{"compound": "C₂O₂Tl", "space_group": "C2/m, monoclinic", "method": "r2SCAN meta-GGA", "formation energy per atom [eV/atom]": -0.66}
{"compound": "δ-GaSe", "space_group": "P63mc", "system": "sheet, 4 layers", "method": "MACE-MPA-0+D3(BJ) (machine-learned potential)", "energy of cleavage [J m⁻²]": 0.34}
{"compound": "F₆Fe₂Na", "space_group": "C2/m, monoclinic", "method": "DFT (PBE)", "volume [Å³ per atom]": 13.7}
{"compound": "HgSeTe₂Zn₂", "space_group": "P3m1, trigonal", "system": "neutral V(Te) (next to 3 Hg and 1 Zn), cell size N_atoms = 24", "method": "DFT (PBEsol)", "average outward displacement of the defect's nearest neighbors [angstrom]": -0.390, "largest atomic shift in the host crystal [angstrom]": 0.723}
{"compound": "Lu₃MoSm₃Te₂", "space_group": "Amm2, orthorhombic", "method": "r2SCAN meta-GGA", "remark": "4f levels left out", "theoretical band gap [eV]": 0.00}
{"compound": "yttrium nickel borocarbide (YNi₂B₂C)", "space_group": "I4/mmm, tetragonal", "system": "(001) in-plane biaxial strain of -2%", "method": "r2SCAN meta-GGA", "ρ × λ parallel to the c axis [10⁻¹⁶ Ω m²]": 9.094, "ΔE vs. the undeformed cell [meV per atom]": 8.928, "average in-plane stress (tensile positive) [GPa]": -7.365}
{"compound": "ZnGeAs2", "space_group": "Pna21", "method": "r²SCAN+rVV10", "largest principal effective mass of holes [mₑ]": 0.81, "splitting between the top two valence bands at the VBM [eV]": 0.06, "smallest splitting between the lowest and next conduction bands near the conduction band minimum [eV]": 0.07, "minimum splitting between the top two valence bands near the VBM [eV]": 0.00, "experiment": "ZnGeAs2 (chalcopyrite, I-42d): hole mass 0.4 m_e"}
{"compound": "SSe₅Ti₃", "system": "2D form", "method": "DFT (PBE)", "average nearest-neighbor distance [angstrom]": 2.500, "height difference Δz between the highest and lowest atoms [angstrom]": 3.121, "a-axis lattice constant [angstrom]": 6.091, "average of the 6 shortest interatomic distances from the Ti site [angstrom]": 2.543}
{"compound": "cubic zinc selenide", "method": "DFT (PBEsol)", "shear modulus (VRH average) [GPa]": 29.11, "Young's modulus E in the Hill approximation [GPa]": 76.06, "elastic stiffness constant C11 [GPa]": 89.94, "elastic stiffness constant C12 [GPa]": 53.33, "elastic stiffness constant C44 [GPa]": 39.72, "ν (Hill average)": 0.307, "experiment": "shear modulus 29.1 GPa, Young's modulus 71 GPa (polycrystal), C11 82.8 GPa, C12 49.8 GPa (cubic), C44 44.05 GPa (cubic, single crystal, 298 K), Poisson's ratio 0.28 (zinc blende)"}
{"compound": "Pr3Mg3CuAg2", "space_group": "P-62m", "method": "DFT (PBE)", "volume [Å³ per atom]": 25.0}
{"compound": "K₂O₇Sn₂Ti₂", "space_group": "P-3m1, trigonal", "method": "r2SCAN meta-GGA", "volume [Å³ per atom]": 18.2}
{"compound": "V2O5", "space_group": "C2", "method": "r²SCAN+rVV10", "theoretical smallest valence-to-conduction band separation at the same k-point [eV]": 1.52, "experiment": "V2O5 (Pmmn): smallest direct gap 2.3 eV (powder, diffuse reflectance)"}
{"compound": "AsTiZr", "space_group": "I4/mmm, tetragonal", "method": "isotropic Eliashberg theory in PBEsol", "Tc (isotropic Migdal–Eliashberg) [K]": 0.0}
{"compound": "AlGaNP", "space_group": "Pmm2, orthorhombic", "method": "PET-MAD-S 1.6 (machine-learned potential)", "formation energy per atom [eV/atom]": -0.62}
{"compound": "Al₃Cl₁₃Cs₂Na₂", "space_group": "P1, triclinic", "method": "r²SCAN+rVV10", "theoretical band gap [eV]": 5.53}
{"compound": "Be₄GeRh", "space_group": "F-43m, cubic", "method": "PBEsol with the coupling to phonons", "Sommerfeld constant γ [mJ/(mol K²)]": 3.53}
{"compound": "AlIrSr₂", "space_group": "R3m, rhombohedral", "method": "r2SCAN meta-GGA", "mass density [g cm⁻³]": 4.93, "energy above the convex hull of competing phases [meV per atom]": 25, "atomisation energy per atom [eV/atom]": 4.07, "density of states at the Fermi energy [per eV per atom]": 0.61}
{"compound": "DyFePt4", "space_group": "P-6m2", "method": "DFT (PBEsol)", "magnetic moment [Bohr magnetons per atom]": 1.24}
{"compound": "B2 IrAl", "space_group": "Pm-3m", "system": "at 10 GPa", "method": "DFT-LDA", "average electron speed at the Fermi level [10⁵ m/s]": 4.829}
{"compound": "NaCrPO4", "space_group": "P-1", "method": "r²SCAN+U+rVV10", "formation energy per atom [eV/atom]": -2.33}
{"compound": "Nb₃Sb", "space_group": "Pm-3n, cubic", "system": "pressurized to 9 GPa", "method": "r2SCAN meta-GGA", "remark": "doubtful", "ρ(300 K) [uOhm cm]": 59.4, "experiment": "Nb3Sb (Pm-3n) at ambient pressure: resistivity 72 μΩ cm (single crystal, 300 K, four-probe ac)"}
{"compound": "C₄Ta₃V", "space_group": "Cmmm, orthorhombic", "method": "r2SCAN meta-GGA", "DOS within ~0.2 eV of EF [states/eV per atom]": 0.358, "shear modulus (VRH average) [GPa]": 228.6, "Young's modulus E in the Hill approximation [GPa]": 555.2, "ν (Hill average)": 0.214, "polycrystalline longitudinal sound velocity [km s⁻¹]": 7.087, "aggregate shear-wave velocity VS [km s⁻¹]": 4.273}
{"compound": "As₃S₅U₄", "space_group": "P-42m, tetragonal", "method": "r2SCAN meta-GGA", "remark": "the crystal is unstable", "energy released on reaction with ice [eV per molecule]": 2.46}
{"compound": "Sn2TeSe", "space_group": "R3m", "method": "r²SCAN+rVV10", "volume [Å³ per atom]": 31.2}
{"compound": "Na2TlLuO4", "space_group": "P2/m", "method": "r2SCAN meta-GGA", "mass of O₂ liberated in step 1 per unit mass of starting material [%]": 3.3}
{"compound": "AsGaSc₄", "space_group": "I422, tetragonal", "method": "r2SCAN meta-GGA", "magnetic moment [Bohr magnetons per atom]": 0.56}
{"compound": "PtSnSr", "space_group": "Pnma, orthorhombic", "method": "r2SCAN meta-GGA", "mass density [g cm⁻³]": 9.11, "energy above the convex hull of competing phases [meV per atom]": -36, "atomisation energy per atom [eV/atom]": 4.51, "density of states at the Fermi energy [per eV per atom]": 0.39}
{"compound": "CaF₄Fe", "space_group": "I4/mcm, tetragonal", "method": "r²SCAN+U", "largest local moment [μ_B]": 3.46, "volume magnetization μ0M [T]": 0.00, "energetic preference for ferromagnetism over the lowest-lying alternative ordering [meV per magnetic atom]": -2}
{"compound": "RbBr2", "space_group": "I4/mmm", "method": "r²SCAN+rVV10", "mass density [g cm⁻³]": 3.56, "energy above the convex hull of competing phases [meV per atom]": 30, "atomisation energy per atom [eV/atom]": 2.61}
{"compound": "BaBeGeNi₂", "space_group": "Pnma, orthorhombic", "method": "r²SCAN+rVV10", "mass density [g cm⁻³]": 5.80, "energy above the convex hull of competing phases [meV per atom]": 218, "atomisation energy per atom [eV/atom]": 4.29, "density of states at the Fermi energy [per eV per atom]": 0.37}
{"compound": "RbH", "space_group": "Pm-3m", "method": "HSE06 hybrid DFT", "volume [Å³ per atom]": 23.2, "experiment": "RbH (Fm-3m): volume 27.35 Å³/atom (298 K, diffraction)"}
{"compound": "BiZr₃", "space_group": "Pm-3n, cubic", "method": "PBEsol with the coupling to phonons", "Sommerfeld constant γ [mJ/(mol K²)]": 32.61}